Formula	Symmetry	Case	Method	Remark	Result	expt.
C$_{12}$H$_{12}$N$_{2}$O$_{4}$	P$\bar{1}$, #2	-	r2SCAN+rVV10	-	band-gap shift per unit pressure -150 meV/GPa; calculated band gap volume deformation potential 2.18 eV; calculated direct-gap volume deformation potential a$_{V}$ 2.35 eV; bulk modulus B 14.5 GPa	-
Mg4 S7 Se1 Zn4	P3m1, #156	ε$_{biax}$ = +3% in the (10$\bar{1}$0) plane, all other strains zero	DFT-PBEsol	-	calculated lowest direct band-gap energy E$_{dir}$ 1.563 eV	-
Ba1 Co3 O6	C2/m, #12	600 K	r2SCAN+U	-	median speed of heat-carrying phonons along the highest-κ direction 3.8 km/s; median heat-carrier lifetime in the most thermally conductive direction 2.6 ps	-
Al1 Gd3 Ni8	P6$_{3}$/mmc, #194	-	DFT-r2SCAN	-	EFG V$_{zz}$ (Al) -1.63 ×10²¹ V/m²; electric field gradient asymmetry η at the aluminum nucleus 0.00; Al NQCC (absolute value) 5.80 MHz; highest NQR transition frequency for Al 1.74 MHz	-
C3 Ge3 Pb2	P$\bar{6}$m2, #187	-	rev-vdW-DF2	-	formation energy per atom 2.00 eV/atom	-
Ga1 O3 Sc1	Pnma, #62	-	DFT-r2SCAN	-	EFG V$_{zz}$ (Sc) -4.66 ×10²¹ V/m²; electric field gradient asymmetry η at the scandium nucleus 0.86; Sc NQCC (absolute value) 24.8 MHz; highest NQR transition frequency for Sc 4.89 MHz; EFG V$_{zz}$ (Ga) 3.14 ×10²¹ V/m²; electric field gradient asymmetry η at the gallium nucleus 0.87	-
Co1 Hf1 Sn1	P$\bar{6}$2m, #189	-	DFT-r2SCAN	-	formation energy per atom -0.38 eV/atom	-
Pt2 Ru1 Zn1	P4/mmm, #123	-	DFT-PBEsol	-	frequency of the lowest Γ-point optical mode (negative values denote imaginary frequencies) 98.76 1/cm; ab-plane electron-phonon resistivity at 300 K 16.79 micro-ohm cm; e-ph resistivity at 300 K (I ∥ c) 15.39 micro-ohm cm; electron-phonon coupling parameter 0.436; conduction-electron mean free path at 300 K 4.928 nm	-
Fe1 K1 P2 S7	C2, #5	-	r2SCAN shifted to the HSE06 gap	-	calculated absorption onset energy minus bandgap 0.12 eV; direct optical absorption onset E$_{onset}$ at 10 μm⁻¹ 2.59 eV; linear absorption coefficient (direct transitions, 589 nm) 0.00 per μm; theoretical maximum power conversion efficiency of a 0.5 μm thick solar cell from direct absorption 16.5 %	-
Hg7Cu	Fmmm	-	DFT-PBEsol	-	DOS within ~0.2 eV of E$_{F}$ 0.329 states/eV per atom	-
SrY2Ag3	P4/mmm	-	DFT-r2SCAN	-	formation energy per atom -0.28 eV/atom	-
Mo1 O6 Ta1 V1	P$\bar{4}$2$_{1}$m, #113	(101) surface plane, 8.3 Å thick film	DFT-r2SCAN	-	conduction band minimum below the vacuum level 4.60 eV	-
Fe1 Sn4	P4/mcc, #124	-	DFT-r2SCAN	doubtful	V/N 22.7 Å³/atom	-
Ir1 O3	R$\bar{3}$c, #167	193Ir Mössbauer spectrum	DFT-r2SCAN	-	Ir isomer shift relative to Ir metal 0.58 mm/s	-
interface of PbTiO$_{3}$ with AgTaO$_{3}$ on SrTiO$_{3}$(001)	-	-	a dielectric-dependent hybrid+SOC	this method failed a lab check: barrier for electrons	conduction band discontinuity ΔE$_{c}$ (positive if higher in AgTaO$_{3}$) 0.308 eV	-
Al4 Ba2 Ir1 Pd1	Amm2, #38	-	DFT-r2SCAN	-	EFG V$_{zz}$ (Pd) 8.45 ×10²¹ V/m²; electric field gradient asymmetry η at the palladium nucleus 0.05; Pd NQCC (absolute value) 135 MHz; highest NQR transition frequency for Pd 40.4 MHz	-
Hf5 Si4	P$\bar{3}$1m, #162	neutral $\mathrm{V_{Hf}}$ center (8-fold site), 54-atom host supercell, Si-rich regime	DFT-PBEsol	-	ΔE$_{f}$ 1.57 eV	-
CoAl4	R-3m	-	DFT-r2SCAN	-	frequency of the lowest Γ-point optical mode (negative values denote imaginary frequencies) 98.96 1/cm	-
In6 O9 Pt1 Si2	Fm$\bar{3}$m, #225	-	DFT-r2SCAN	-	elastic constant C$_{11}$ 201 GPa; elastic constant C$_{12}$ 121 GPa; elastic constant C$_{44}$ 82.9 GPa	-
Li2HgBr4	I-42m	at 1.5 GPa	HSE06+BSE	-	binding energy E$_{b}$ of the lowest-energy direct exciton 0.591 eV; first bright exciton energy E$_{X}$ 2.730 eV; n(589 nm) with excitonic effects 2.260	-
Cu1 O14 S2 Te2 Tm2	P$\bar{1}$, #2	-	r2SCAN+U	without scattering by spins	κ$_{ph}$,a (300 K, r2SCAN+U BTE) 2.41 W/m·K; lattice contribution to the thermal conductivity along b at 300 K (Peierls–Boltzmann equation, r2SCAN with a Hubbard U correction) 1.62 W/m·K; κ$_{ph}$ ∥ c (300 K, BTE, r2SCAN with Hubbard U) 1.76 W/m·K; largest eigenvalue of κ$_{lat}$ (r2SCAN+U, phonon BTE, T = 300 K) 2.48 W/m·K; κ$_{l}$,avg (300 K, isotopically pure, BTE, r²SCAN+U) 2.02 W/m·K	-
trigonal SrMg$_{2}$Sb$_{2}$ (0001)/orthorhombic SrSi$_{6}$N$_{8}$ (010) heterointerface	-	-	r2SCAN+rVV10 with HSE06 band edges	-	valence band discontinuity ΔE$_{v}$ (positive if higher in SrMg$_{2}$Sb$_{2}$) 1.42 eV; conduction band discontinuity ΔE$_{c}$ (positive if higher in SrMg$_{2}$Sb$_{2}$) -1.73 eV	-
Bi1 Ga2 Ge1	I$\bar{4}$2d, #122	-	r2SCAN+rVV10	-	mean Ga Bader volume 21.5 Å³; mean Ge Bader volume 26.6 Å³; mean Bi Bader volume 37.4 Å³	-
NiHfF6	R-3	-	r2SCAN+U	without scattering by spins	κ$_{ph}$,a (300 K, r2SCAN+U BTE) 3.95 W/m·K; lattice contribution to the thermal conductivity along b at 300 K (Peierls–Boltzmann equation, r2SCAN with a Hubbard U correction) 3.95 W/m·K; κ$_{ph}$ ∥ c (300 K, BTE, r2SCAN with Hubbard U) 5.69 W/m·K; largest eigenvalue of κ$_{lat}$ (r2SCAN+U, phonon BTE, T = 300 K) 5.69 W/m·K; κ$_{l}$,avg (300 K, isotopically pure, BTE, r²SCAN+U) 4.54 W/m·K	-
Dy	R$\bar{3}$m, #166	-	DFT-r2SCAN	4f moments left out	logarithmic volume derivative of the magnetic moment 1.04; bulk modulus B 41.0 GPa	Dy (P63/mmc): bulk modulus = 40.1 GPa (300 K)
B1 Mg2 Pt6	P4/mmm, #123	-	DFT-r2SCAN	-	elastic constant C$_{11}$ 322 GPa; elastic constant C$_{12}$ 105 GPa; elastic constant C$_{13}$ 163 GPa; elastic constant C$_{33}$ 272 GPa; elastic constant C$_{44}$ 72.3 GPa; elastic constant C$_{66}$ 23.6 GPa	-
Ge2 Hf1 Mn2	I4/mmm, #139	-	DFT-r2SCAN	-	μ_0M_s 0.74 T; P(E$_{F}$) 6 %	-
Al3 Pt2	P$\bar{3}$m1, #164	-	OFR2	-	DOS within ~0.4 eV of E$_{F}$ 0.183 states/eV per atom	-
beta-Si3N4	P63/m	-	DFT-HSE06	-	aa component of the lattice thermal conductivity tensor at 300 K (phonon Boltzmann equation, DFT-HSE06) 137.84 W/m·K; lattice thermal conductivity along the b axis at 300 K from the Boltzmann transport equation with HSE06 137.84 W/m·K; lattice thermal conductivity along the c axis at 300 K (BTE, HSE06) 325.13 W/m·K; cutoff MFP giving half of the total lattice thermal conductivity at 300 K by the BTE with the HSE06 hybrid functional 239.4 nm; mean phonon thermal conductivity κ$_{ph}$ at 300 K for isotopically pure material (Boltzmann transport, HSE06) 210.81 W/m·K; relative weight of the four-phonon channel in the scattering of phonons that carry heat, from HSE06-based Boltzmann transport at 300 K 1.9 %	thermal conductivity = 69 W/(m K) (in the basal plane, 300 K), thermal conductivity = 180 W/(m K) (along c, 300 K)
C2 Hg1 N2 S2	P2$_{1}$/c, #14	lattice parameters set to C$_{2}$HgN$_{2}$Se$_{2}$ values	HSE06+D3	-	frequency of the lowest Γ-point optical mode (negative values denote imaginary frequencies) 16.22 1/cm	-
Cu3 F8 Ru1	P2$_{1}$, #4	-	r2SCAN+U	-	calculated VBM-to-CBM gap of the insulating spin channel 2.64 eV	-
Hf2 Si1 Zn1	P2$_{1}$/m, #11	-	DFT-r2SCAN	-	average imaginary part of the interband relative permittivity (800–2500 nm) 23	-